r2SCAN+D3(BJ)-ATM gives rhombohedral BeRb2Cs2AsP (R3m, #160) (biaxially strained by +0.75% in the (0001) plane) (remark: without LO-TO splitting) a highest zone-center phonon of 836 cm⁻¹.

r2SCAN+rVV10 predicts that CuAu-type copper indium selenide has a mean Bader charge (Cu) of 0.41 e, a mean Bader charge (In) of 1.10 e and a mean Bader charge (Se) of -0.76 e.

DFT-HSE06 gives a vacant Mg site (VMg) in hexagonal Os2Mg4LiH13 (P63/mmc, #194) (at (0, 0, 0.15) on a 4e lattice site) (remark: further charges may be stable) a transition level above valence band (+2/0) of 1.50 eV, a transition level below conduction band (+2/0) of 3.09 eV, a transition level above valence band (0/-2) of 2.63 eV and a transition level below conduction band (0/-2) of 1.96 eV.

r2SCAN with HSE06 band edges gives Si on the Ga site (SiGa) in hexagonal Ga(IO3)3 (gallium(III) iodate) (P63, #173) (in equilibrium with the host's decomposition products) (remark: further charges may be stable) a formation energy with Fermi level in mid gap of 2.06 eV.

DFT-r2SCAN gives trigonal In2Nb3TaC2 (P3m1, #156) a mean interband ε2 from 800 to 2500 nm of 25.

DFT-r2SCAN predicts that orthorhombic Al2InSr8 (Immm, #71) has a magnetic moment of 0.06 μB per atom.

MACE-MPA-0+D3(BJ) (machine-learned potential) predicts that trigonal ZnMg5S4Te2 (P3m1, #156) has a volume of 25.2 Å³ per atom.

PET-OMat-S (machine-learned potential) predicts that tetragonal Ni5VAs (P4/mmm, #123) has a volume of 12.2 Å³ per atom.

r2SCAN+rVV10 gives the (001) face of tetragonal Ca2Sb (I4/mmm, #139) (outermost layer Ca, subsurface Sb) a tensile surface stress averaged over directions of 0.9 N/m.

DFT-r2SCAN predicts that orthorhombic ordered Sr0.5Ca1.5Sn (Pmc21, #26) has a gap slope with pressure of -65.1 meV/GPa, a theoretical gap slope with log volume of 2.10 eV, a theoretical least direct gap slope with log volume of 2.10 eV and a hydrostatic bulk modulus of 32.3 GPa.

DFT-r2SCAN gives VHfTaC3 (Imm2) a volume of 10.9 Å³ per atom.

r2SCAN + spin-orbit coupling predicts that Sr2Sb2O2Se3 (C2/m) (remark: The undoped crystal's own electrons and holes change the coefficient by 10 μV/K or more up to 10¹⁸ per cm³ at 900 K, and the second set's often at heavier doping and lower temperature too. Those values hang on the gap, and on giving electrons and holes the same relaxation time. r2SCAN usually makes a gap too narrow. HSE06 gives these bands a gap of 1.12 eV) has a undoped conductivity over relaxation time (600 K) of 0.0012 ×10¹⁸ per Ω m s and a undoped conductivity over relaxation time (900 K) of 0.042 ×10¹⁸ per Ω m s.

DFT-r2SCAN gives tetragonal AgSrF4 (I4/mcm, #140) a shear modulus of 26.7 GPa, a Young's modulus of 70.8 GPa, a Poisson ratio of 0.32, a density of 4.89 g/cm³, a hydrostatic bulk modulus of 66.7 GPa and a universal anisotropy index of 0.11.

HSE06 + spin-orbit coupling gives conduction electrons in monoclinic MgCu2SiTeSe3 (Cm, #8) a highest power factor over relaxation time (with a coefficient of at least 100 microvolt per K, 300 K) of 1.6 ×10¹⁰ W/(m K² s), a highest power factor over relaxation time (with a coefficient of at least 100 microvolt per K, 600 K) of 7.6 ×10¹⁰ W/(m K² s) and a highest power factor over relaxation time (with a coefficient of at least 100 microvolt per K, 900 K) of 25 ×10¹⁰ W/(m K² s).

DFT-r2SCAN predicts that monoclinic Ag2Mg3Y2 (C2/m, #12) has a nearest neighbours (Mg–Ag) of 2.77 Å and a nearest neighbours (Y–Ag) of 3.04 Å.

DFT-r2SCAN gives hexagonal ZnSc6P2 (P-62m, #189) a unscreened plasma energy of free electrons of 1.99 eV, a least unscreened plasma energy over polarisations of 1.64 eV, a lowest plasmon of 15.59 eV, a plasmonic quality −ε1/ε2 at 633 nm of 0.12, a sunlight absorbed by an opaque piece of 52 % and a daylight through a 10 nm film of 37 %.

vdW-DF-cx gives Rh4AuPb3 (P4/mmm) a density of states within about 0.2 eV of the Fermi level of 0.424 states/eV per atom.

DFT-PBEsol predicts that monoclinic ZnN2 (C2/m, #12) (lattice parameters set to HgN2 values) (remark: doubtful) has a theoretical band gap of 0.00 eV.

DFT-r2SCAN gives orthorhombic NbCo2SrN3 (Cmc21, #36) a magnetic moment of 0.00 μB per atom.

r2SCAN+rVV10 gives rhombohedral In2Te2Se (R-3m, #166) a bulk modulus of 31 GPa.

r2SCAN shifted to the HSE06 gap + spin-orbit coupling gives tetragonal BiAlPd2Hf2 (I-42d, #122) a refractive index at 589 nm (across c) of 4.90 and a refractive index at 589 nm (along c) of 5.21.

DFT-HSE06 predicts that tetragonal AlNiTeO6 (P42nm, #102) has a sizes of the largest moments within atomic spheres (Ni) of 0.91 μB.

r2SCAN+rVV10 gives monoclinic Ca4Te2SeS (P2/m, #10) (temperature: 600 K) a lattice thermal conductivity of 2.9 W/(m K), an isotopically pure lattice thermal conductivity of 2.9 W/(m K), a lattice thermal conductivity in 100 nm grains of 1.9 W/(m K), a lattice thermal diffusivity of 2.0 mm²/s, an isochoric heat capacity of 1.46 MJ/(m³ K) and a heat capacity weighted anharmonic linewidth percent of frequency of 3.5.

r2SCAN+rVV10 gives calcite-type FeBO3 (R-3c) (-1% uniaxial strain along [0001]) a largest spin moment on one atom of 4.107 μB. Measurements on unstrained FeBO3 (R-3c) find an ordered moment of 4.7 μB (for Fe, at 77 K).